compound  space group  measured  functional  result
CrTiVS4  Cm  -  r²SCAN  mean Cr Bader volume 9.6 Å3; mean Ti Bader volume 9.4 Å3; mean V Bader volume 10.4 Å3; mean S Bader volume 22.5 Å3
SrNiReO6  C2  -  r²SCAN+U  modulus of the Ni atomic spin moment with SO coupling 0.97 Bohr magnetons; total spin magnetic moment with spin-orbit coupling 1.00 μB per formula unit
Au2RuSe3  Pm  -  r²SCAN+rVV10  magnetic moment 0.00 μB per atom
As2S3  C2/m  As2S3 (P21/c): volume 23.38 Å³/atom (diffraction)  r²SCAN+rVV10  cell volume per atom 21.8 Å^3/atom
Ca2Rh3P2  C2/m  -  r²SCAN  K0 83 GPa
SrScIO6  P312  -  HSE06  computed E_gap 4.40 eV
BaZnInGa2  Imm2  -  r²SCAN  hyperbolic bandwidth 0.00 eV; mean imaginary part of the interband dielectric function from 800 to 2500 nm 22
K3PdHS2O6Cl2  Cmc21  density 2.69 g/cm³ (orthorhombic, single crystal)  r²SCAN  energy above the convex hull 62 meV atom⁻¹; cohesive energy per atom 3.91 eV per atom; density 2.74 g cm⁻³